Simulation summary

Compound  Symmetry  System  Theory  Remark  Result
In2Li2SeS3  C2, monoclinic  -  PET-OMat-S (machine-learned potential)  -  incompressibility 35 GPa
Ca2BiO6As  Cmc21, orthorhombic  -  r2SCAN meta-GGA  -  powder SHG coefficient 0.56 pm/V; maximum second-order NLO coefficient d for co-polarized fundamental and SH waves 0.84 pm/V; Miller coefficient 0.034 pm/V
BaCa2Bi2O7  I4/mmm  -  r2SCAN meta-GGA  has imaginary modes; may be too low, without LO-TO splitting  maximum phonon wavenumber 521 cm⁻¹
NbZr  Pmmn, orthorhombic  -  r2SCAN meta-GGA  -  spectral width of the indefinite-permittivity range 0.00 eV; average imaginary part of the interband relative permittivity (800–2500 nm) 61
Pd2MgY3  P4/mmm, tetragonal  -  r2SCAN meta-GGA  -  modulus of elasticity in shear 22.7 GPa; Young's modulus E 60.5 GPa; Poisson's ratio 0.33; ρ_calc 5.91 g/cm³; B 53.8 GPa; elastic anisotropy index Aᵁ 2.2
La2O2Se  P-3m1  La vacancy  HSE06 hybrid DFT  further charges may be stable  (+/3-) defect level above the top of the valence band 1.02 eV; (+/3-) defect level below the bottom of the conduction band 2.36 eV
HgAlSF  P3m1  -  rVV10  without LO-TO splitting  highest optical phonon frequency at Γ 816 cm⁻¹
PtMg2Ge2(20-1)  C2/m, monoclinic  -  r2SCAN meta-GGA  -  surface energy per unit area 0.83 J m-2
CoHfY2  Pnma, orthorhombic  -  r2SCAN meta-GGA  -  density of states at the Fermi energy including spin-orbit interaction 1.04 per eV per atom; cohesive energy with SOC 4.71 eV/atom
Sr2Zn4Ga3Sn  P-4m2  -  r2SCAN meta-GGA  -  elastic constant C11 100 GPa; elastic constant C12 24.0 GPa; elastic constant C13 41.8 GPa; elastic constant C33 102 GPa; elastic constant C44 32.5 GPa; elastic constant C66 32.0 GPa
Ca2Rb3Br7  I4/mmm, tetragonal  -  r2SCAN+rVV10  -  electron effective mass 0.39 m₀
Sr2RhCu3Ga4  P-4m2  -  r2SCAN meta-GGA  -  absorptive part of the interband relative permittivity at 3 eV 6.0; absorptive part of the interband relative permittivity at 5 eV 5.8
CaGeB2O6  R-3, rhombohedral  -  a hybrid's calculation of manganese's light (HSE06 ΔSCF on r2SCAN+U's structure, scaled to measurement)  -  photon energy of Mn(II) emission 2.391 eV
Ag2As2S7  C2/m, monoclinic  -  SCAN+rVV10  -  electronic density of states near the Fermi level (within about 0.4 eV) 0.566 states/eV per atom
Ca2NaBr5  Cmcm, orthorhombic  -  r2SCAN + SOC  -  spin-splitting energy ΔE (VB) 0.00 meV; linear-in-k valence-band spin-splitting parameter 0.00 eV Å; spin splitting of the conduction band 0.00 meV; coefficient α of the linear-in-k spin splitting in the conduction band 0.00 eV Å
PuLi8S6  R-3, rhombohedral  -  HSE06 hybrid DFT  -  calculated bandgap energy 2.12 eV
LaO4N  Pcca, orthorhombic  conduction-band electrons  HSE06 + SOC  The electrons are so heavy that they may hop rather than move in bands, which the calculation assumes  maximum S²σ/τ at 300 K 8.4 ×10¹⁰ W/(m K² s); maximum S²σ/τ at 600 K 11 ×10¹⁰ W/(m K² s); maximum S²σ/τ at 900 K 12 ×10¹⁰ W/(m K² s)
Cs6HBr5  C2/m, monoclinic  -  r2SCAN+rVV10  -  formation energy from the elements -1.72 eV/atom
Cu2NdSi2  I4/mmm, tetragonal  -  r2SCAN meta-GGA  -  modulus of elasticity in shear 80 GPa; Young's modulus E 197 GPa
V3Ti2N5  P-6m2, hexagonal  -  DFT-LDA  -  electronic density of states near the Fermi level (within about 0.2 eV) 0.538 states/eV per atom; largest on-site spin moment 0.000 μ_B
Y2Ni2Ga  C2/c  -  r2SCAN meta-GGA  -  free-carrier plasma frequency 2.87 eV; rms Fermi velocity ⟨v_F²⟩^(1/2) 2.79 ×10⁵ m/s; bulk resistivity × electron mean free path 18.1 ×10⁻¹⁶ Ω m²; ωp,min 2.51 eV; largest principal plasma frequency 3.24 eV; ρ × λ (best axis) 15.0 ×10⁻¹⁶ Ω m²
Na5CuO4H2  Pnma, orthorhombic  -  r2SCAN meta-GGA  -  electron effective mass 0.86 m₀
NiAg6Br12  R-3, rhombohedral  -  HSE06 hybrid DFT  -  maximum absolute local magnetic moment on Ni (atomic-sphere integration) 1.61 μ_B
PbGa2Br6  R3, rhombohedral  -3% biaxial strain in the (0001) plane  rVV10  -  volume per atom 31.8 Å³ per atom